First-principles data

Crystal & Symmetry & Case & Method & Remark & Result & experiment \\
\hline
tetragonal Sc4Bi3Se & P4/mmm, No. 123 & element: Se & r²SCAN+rVV10, harmonic, at constant volume & - & harmonic heat capacity CV at 298 K (r2SCAN) 191.2 J/(mol K) & - \\
Co2Pd9Au & P4/mmm & - & r2SCAN & - & energy above the ground-state hull 19 meV per atom; cohesion energy 4.17 eV per atom; total DOS at the Fermi energy 0.92 per eV per atom; band-structure Sommerfeld coefficient γ_band 26.2 mJ/(mol K²); theoretical density 11.98 g/cm^3; E_form (SOC) -0.019 eV per atom & - \\
orthorhombic BaCo2Al3 & Cmcm, No. 63 & - & r2SCAN & - & energy above the ground-state hull 151 meV per atom; cohesion energy 4.01 eV per atom; total DOS at the Fermi energy 0.57 per eV per atom; band-structure Sommerfeld coefficient γ_band 7.98 mJ/(mol K²); theoretical density 5.10 g/cm^3 & - \\
wurtzite BeO & P63mc, No. 186 & - & r2SCAN & - & 300 K volume 6.96 Å3/atom; density ρ at T = 300 K 2.98 g/cm^3; static bulk modulus B0 225 GPa; bulk modulus B at 0 K 216 GPa; bulk modulus B at 300 K 215 GPa; Cp(300 K) 25.8 J/(mol K) & volume = 6.90 Å³/atom (diffraction), density = 3.01 g/cm³ (theoretical density), bulk modulus = 220 GPa (room temperature or extrapolated to static limit), heat capacity = 25.2 J/(mol K) (298 K) \\
tetragonal LaScP & I4/mmm, No. 139 & - & PBEsol & - & frequency of the lowest Γ-point optical mode (negative values denote imaginary frequencies) 86.36 cm-1; directionally averaged linear coefficient of thermal expansion (CTE) at 300 K 9.178 ppm/°C; average Grüneisen parameter at 300 K 1.146; Cp (300 K) 73.89 J/(mol K); entropy (298.15 K) 104.88 J/(mol K) & - \\
tetragonal Ni4Au3 & I4/mmm, No. 139 & - & PBEsol+DMFT & - & Sommerfeld parameter γ 84.07 mJ/(mol K²) & - \\
CsCl-type IrGa & Pm-3m & - & r²SCAN, harmonic, at constant volume & - & harmonic heat capacity CV at 298 K (r2SCAN) 47.6 J/(mol K) & - \\
orthorhombic Hf6Fe5Zn & Immm, No. 71 & - & r2SCAN & - & energy above the ground-state hull 82 meV per atom; cohesion energy 5.38 eV per atom; total DOS at the Fermi energy 0.52 per eV per atom; band-structure Sommerfeld coefficient γ_band 14.8 mJ/(mol K²); theoretical density 12.31 g/cm^3; E_form (SOC) -0.142 eV per atom & - \\
Ba2Pd3InSb4 & P-4m2 & - & r²SCAN+rVV10 & - & energy above the ground-state hull 48 meV per atom; cohesion energy 3.96 eV per atom; total DOS at the Fermi energy 0.38 per eV per atom; band-structure Sommerfeld coefficient γ_band 8.9 mJ/(mol K²); theoretical density 7.81 g/cm^3; E_form (SOC) -0.799 eV per atom & - \\
tetragonal MoMn2Pd9 & P4/mmm, No. 123 & - & r2SCAN & - & energy above the ground-state hull 11 meV per atom; cohesion energy 4.34 eV per atom; total DOS at the Fermi energy 0.60 per eV per atom; band-structure Sommerfeld coefficient γ_band 17.0 mJ/(mol K²); theoretical density 10.82 g/cm^3 & - \\
a-FeZrSiP (atomic ratio Fe:Zr:Si:P = 82:5:8:5) & - & - & r2SCAN & a learned potential made the glass & vibrational contribution to the entropy at 300 K 3.42 k_B per atom; zero-point vibrational energy (ZPVE) 39.2 meV per atom & - \\
MgO & Fm-3m & - & r²SCAN, harmonic, at constant volume & - & harmonic heat capacity CV at 298 K (r2SCAN) 36.6 J/(mol K) & heat capacity = 37.4 J/(mol K) (300 K, handbook value) \\